PBEsol predicts that CoNiAl2 (Pmma) (+1% (010) biaxial strain) has a N(E) within ~0.2 eV of EF of 0.526 states/eV per atom, an E(ε) − E(0) of 1.396 meV per atom and a mean in-plane stress (negative in compression) of 2.513 GPa.
rev-vdW-DF2 gives boron thiophosphate (BPS4) (I222) a computed minimum direct band gap of 1.912 eV. In experiments on BPS4 (alloy, Ibam), the band gap is 3.3 eV (UV-vis-NIR spectroscopy).
r2SCAN predicts that ScCo4P2 (P42/mnm) has an atomic volume of 12 A^3/atom.
r²SCAN+D3(BJ) predicts that SbAsP2 (Cm) has a ΔEf of 0.1 eV per atom.
r2SCAN gives iron germanide (FeGe) (P4/mmm) a D_calc of 8.50 g/cc, an energy above the lowest-energy combination of other phases of 321 meV per atom, a cohesive energy of 4.00 eV per atom and a N(EF) of 0.36 per eV per atom.
HSE06 gives RbInAl2Br8 (R-3) a computed minimum direct band gap of 4.49 eV and a computed electronic band gap Eg with SOC included of 4.37 eV.
r2SCAN predicts that Zr2AuIn (P4/mmm) has an unscreened plasma energy of the conduction electrons of 4.57 eV, a minimum unscreened ħω_p over polarizations of 3.59 eV, a lowest bulk plasmon energy of 13.07 eV, a Q_LSP (−ε′/ε″) at 633 nm of 0.06, a solar absorptance αs (opaque) of 43 % and a visible light transmittance of a 10 nm film of 33 %.
r2SCAN predicts that ZrMn6AlIn3Sn2 (P-6m2) (spins alternating (10-11) planes) has a magnetization M of 0.0 μB per atom.
r2SCAN predicts that Y2Cu3Ga6 (P-62m) (remark: metallic, and in good metals electrons carry most of the heat) has a B/G of 2.67, a speed of sound (longitudinal) of 4.57 km/s, a transverse sound velocity of 2.28 km/s, an average sound velocity of 2.56 km/s, a Debye temperature θD of 293 K and a minimum lattice thermal conductivity of 0.75 W/(m K).
HSE06+BSE gives a sheet of In2SeS (Pmn21) (1 layer) a binding energy Eb of the lowest-energy direct exciton of 0.572 eV.
r²SCAN+rVV10 gives AgHgNpCl6 (P312) an abs(m_spin) on Np (SOC) of 3.40 Bohr magnetons and a total spin moment (SOC included) of 3.84 μB per formula unit.
PBEsol predicts that SrAuO2 (P4/mmm) has a N(E) within ~0.2 eV of EF of 0.118 states/eV per atom, a VRH shear modulus G of 47.39 GPa, a Hill Young's modulus EH of 124.6 GPa, a c11 of 288.0 GPa, a c12 of 153.4 GPa and a c13 of 32.55 GPa.
r²SCAN shifted to the HSE06 gap predicts that HfNb4S8 (P63/mmc) has a static refractive index n(0) of 3.74, a high-frequency dielectric constant ε∞ of 14.0, a refractive index at 589 nm of 4.25, a long-wavelength refractive-index anisotropy of 0.533, an optical birefringence at 589 nm of 0.871 and a direct absorption edge (α = 1 μm⁻¹) of 0.88 eV.
r2SCAN gives the H-terminated diamond(001)–Ni2Ga3 interface an interfacial energy per unit area (γ_int) of 1.52 J/m2.
vdW-DF2 gives MgLa3O (Pm-3m) a ΔEf of -1.4 eV per atom.
strained cells' stresses (r²SCAN+rVV10) gives ZnSb2 (Pna21) (temperature: 600, bands: hse06, carriers: electrons, doping: 19) a longitudinal elastic stiffness given to AMSET of 80 GPa.
r2SCAN gives Ba3CaP2N6 (P-3m1) a shortest P–N bond length of 1.58 Å, a shortest Ca–N bond length of 2.46 Å and a shortest Ba–N bond length of 2.74 Å.
r²SCAN+rVV10 gives 1L-MoSi2N4/1L-WSe2 an interfacial binding energy (Eb) of 19.2 meV Å⁻², an interlayer distance of 3.41 Å and an interfacial dipole step ΔV of -0.124 eV.
HSE06 predicts that Nb on Mo's site in scheelite-type BaMoO4 (I41/a) has a transition level ε(2+/1+) measured from the VBM of 0.88 eV, a transition level ε(2+/1+) measured down from the CBM of 4.71 eV, a transition level ε(1+/1-) measured from the VBM of 1.62 eV and a transition level ε(1+/1-) measured down from the CBM of 3.97 eV.
r2SCAN predicts that BaPdPtGa2 (P4/nmm) has a partial DOS of Ba 5d states at EF per eV and Ba atom of 0.51, a partial DOS of Pd 4d states at EF per eV and Pd atom of 0.26, a partial DOS of Pt 5d states at EF per eV and Pt atom of 0.29, a partial DOS of Ga 4s states at EF per eV and Ga atom of 0.080 and a partial DOS of Ga 4p states at EF per eV and Ga atom of 0.63.
r2SCAN gives Ba2RhPtGe (P4/nmm) a N(EF) of 0.36 per eV per atom.
r2SCAN gives BaSr2Al (P4/mmm) a ΔEf of -0.1 eV per atom.
r²SCAN+rVV10 shifted to the HSE06 gap gives C2H8ONI (P-1) a direct absorption edge (α = 1 μm⁻¹) of 5.39 eV, a computed blueshift of the absorption onset from the bandgap of 0.08 eV, a direct absorption edge (α = 10 μm⁻¹) of 5.86 eV, a direct absorption coefficient at 589 nm of 0.00 per μm and an ideal solar cell efficiency for a 0.5 μm thick absorber with direct absorption only of 0.0 %.
r2SCAN predicts that NbCo2Pt (P4/mmm) has an atomic volume of 13 A^3/atom.
r2SCAN predicts that LaCu2Ga5 (Immm) has a rigidity modulus of 49.1 GPa, a tensile modulus of 124 GPa, a negative ratio of transverse to axial strain of 0.27, a D_calc of 7.30 g/cc, a bulk modulus under hydrostatic loading of 87.3 GPa and a universal anisotropic index of 0.23.
r²SCAN+U gives UNpO5 (C2/c) an energy above the convex hull of 42 meV per atom and a D_calc of 8.16 g/cc.
PBEsol gives Ni3Pd3Cd2 (P-3m1) (superlattice, 2/2 stacking) a N(E) within ~0.4 eV of EF of 0.989 states/eV per atom, a near-EF spin polarization of -39.77 % and a maximum site-projected spin moment of 0.537 Bohr magnetons.
r2SCAN gives LaNbSi3 (P63/mmc) a N(E) within ~0.2 eV of EF of 0.455 states/eV per atom.
HISS predicts that LuCoIrGe2 (I-4m2) has an atomic volume of 16 A^3/atom.
r2SCAN gives Mg12Pd6Ga (R-3) an atomic volume of 18 A^3/atom.
r2SCAN gives PdPtIn2 (Fm-3m) a ΔEf of -0.5 eV per atom.
r2SCAN predicts that MgCu2 on Ge(001) has an interfacial energy per unit area (γ_int) of 0.56 J/m2.